DFT results

At the HSE06 level, the (010) surface of Ag2GeS2Te (Imm2) (11.9 Å film) shows a surface electron affinity of 4.4 eV.
According to r2SCAN+SOC, RaMnO3 (P63/mmc) has an orbital moments (spins along c, Mn) of -0.009 μB and an orbital moments (spins along b, Mn) of -0.011 μB.
According to r2SCANh, chalcopyrite silver indium telluride has a volume of 34 Å³ per atom. In experiments on it, the volume is 33.02 Å³/atom (diffraction).
At the r2SCAN+SOC level, Sr3Al2Ge2 (Immm) (remark: The undoped crystal's own electrons and holes change the coefficient by 10 μV/K or more up to 10²¹ per cm³ at 300 K, up to 10²¹ at 600 K and up to 10²¹ at 900 K, and the second set's often at heavier doping and lower temperature too. Those values, of which some even have their sign reversed, hang on the overlap, and on giving electrons and holes the same relaxation time. r2SCAN can close a real gap. HSE06 gives these bands no gap) shows a undoped conductivity over relaxation time (a, 300 K) of 180 ×10¹⁸ per Ω m s, a undoped conductivity over relaxation time (a, 600 K) of 180 ×10¹⁸ per Ω m s, a undoped conductivity over relaxation time (a, 900 K) of 170 ×10¹⁸ per Ω m s, a undoped conductivity over relaxation time (b, 300 K) of 140 ×10¹⁸ per Ω m s, a undoped conductivity over relaxation time (b, 600 K) of 140 ×10¹⁸ per Ω m s and a undoped conductivity over relaxation time (b, 900 K) of 140 ×10¹⁸ per Ω m s.
At the PET-OMAD-S (machine-learned potential) level, YScIn2N4 (P4/mmm, no. 123) (+2.4% (001) biaxial strain) shows a lowest optical phonon at the zone centre (negative if imaginary) of -159.8 cm⁻¹.
At the r2SCAN+rVV10 level, NbWHf2Te8 (Pmm2, no. 25) shows an energy of formation of -0.5 eV per atom.
At the optB88-vdW level, Y3RuTl3Ge2 (P-62m, no. 189) shows a density of states within about 0.2 eV of the Fermi level of 0.380 states/eV per atom.
At the r2SCAN+rVV10 with HSE06 band edges level, the Co(0001)/SrO-terminated SrTiO3(001) interface shows an electron barrier of 0.66 eV.
At the r2SCAN+rVV10 level, CsSb4O6I (P6/mmm, no. 191) shows an energy of formation of -1.5 eV per atom.
At the r2SCAN with HSE06 band edges level, interstitial N in InGaN2 (Pmc21) shows a zero phonon line (electron capture at charge +2) of 1.09 eV and a relaxation energy (electron capture at charge +2) of 0.86 eV.
At the r2SCAN+U+rVV10 shifted to the HSE06 gap level, cesium hexachlorotungstate(V) (C2/c, no. 15) shows a refractive index at long wavelengths of 2.09, an electronic permittivity of 4.36, a refractive index at 589 nm of 2.33, a birefringence at long wavelengths of 0.055, a birefringence at 589 nm of 0.078 and an onset of direct absorption at 1 per μm of 1.49 eV.
According to r2SCAN, La6Zn23 (Fm-3m, no. 225) has a bulk modulus of 66 GPa.
At the r2SCAN level, GaAlO3 (R32, no. 155) shows a density of 5.30 g/cm³, an energy above competing phases of 20 meV/atom and a cohesive energy of 5.67 eV/atom.
At the r2SCAN level, Sc5Ga2Ge (I4/mcm) shows a log moment slope with log volume of 4.46 and a hydrostatic bulk modulus of 77.6 GPa.
According to r2SCAN, La3Co2Zn4 (C2/m) has a plasma frequency of 2.48 eV, a rms Fermi velocity of 3.10 ×10⁵ m/s, a resistivity times mean free path of 26.5 ×10⁻¹⁶ Ω m², a lowest plasma frequency of 2.03 eV, a highest plasma frequency of 2.82 eV and a resistivity times mean free path along best axis of 21.8 ×10⁻¹⁶ Ω m².
According to r2SCAN+rVV10, BeIBr (Ima2) has a volume of 31 Å³ per atom.